Computed values

Formula, Symmetry, Case, expt., Method, Remark, Result
C26H14Cl2N2O4, "P-1, No. 2", -, -, r2SCAN+rVV10, -, bulk modulus 25 GPa
PdCaBaSi3, "Fmmm, No. 69", -, -, r²SCAN, "metallic, and in good metals electrons carry most of the heat", ratio of bulk to shear moduli (K/G) 1.91; speed of longitudinal sound waves 5.16 km/s; transverse sound velocity 2.87 km/s; vm 3.19 km/s; Debye temperature θD 331 K; glass limit of κ_lat 0.74 W m-1 K-1
ZrPbP2O8, "C2/m, No. 12", in the unit cell of BaZrP2O8, -, r2SCAN0, -, "theoretical direct gap Eg,dir 6.730 eV"
Ni3Pd2Pt3, Pmmm, -, -, r²SCAN, -, g(EF) 1.20 per eV per atom
MgPd6As2, C2/m, -, -, r²SCAN, -, average Bader charge of Mg 1.62 e; average Bader charge of Pd -0.28 e; average Bader charge of As 0.04 e
MgLa2CBi, P4/mmm, "neutral C-on-Bi antisite, 40-atom cell", -, r²SCAN, doubtful, "near-Fermi-level density of states (DOS, window half-width ≈ 0.4 eV) 0.385 states/eV per atom"
SnAg2BaS4, "I222, No. 23", -, -, vdW-DF3-opt2, -, formation energy per atom -0.8 eV per atom
InFe2MoN, "P4/mmm, No. 123", -, -, SevenNet-l3i5 (machine-learned potential), -, lowest zone-center optical phonon frequency (negative if imaginary) -121.4 cm^-1
PbAgI3, "Cmcm, No. 63", -, -, LAK, -, reciprocal of the direction-averaged inverse hole effective mass 0.765 m₀
RbCl2F, "Cm, No. 8", -, -, LDA, -, average electron effective mass 1.05 m₀
In0.625Al0.375P/Hg0.0625Zn0.9375Se0.875Te0.125 on Ge(110), -, -, -, HSE06 + spin-orbit coupling, this method failed a lab check: barrier for electrons, CBO (Hg0.0625Zn0.9375Se0.875Te0.125 − In0.625Al0.375P) -0.248 eV
barium yttrium tantalate, "I4/m, No. 87", -, "Ba2YTaO6 (Fm-3m): band gap 4.6 eV (powder, diffuse reflectance)", HSE06, -, theoretical energy gap 5.1 eV
Sc8Te3, "C2/m, No. 12", "(100) surface plane, top layer ScTe2, then Te", -, r²SCAN, -, E_vac − EF 3.7 eV
LuFrSe2, "R-3m, No. 166", -, -, PBEsol, -, "lowest zone-center optical phonon frequency (negative if imaginary) 44.86 cm^-1; relative permittivity εr (electronic contribution, averaged over directions) 6.257; n∞ (orientational average) 2.501; optical birefringence (extraordinary minus ordinary) -0.128"
ThCo9Si2, I41/amd, -, -, r2SCAN+rVV10, -, "near-Fermi-level density of states (DOS, window half-width ≈ 0.4 eV) 1.012 states/eV per atom; spin polarization near the Fermi level -51.35 %; largest single-site spin moment (m_max) 1.505 Bohr magnetons"
MgAs2O6, "P-31m, No. 162", -, -, MS-PBEl, -, formation energy per atom -1.6 eV per atom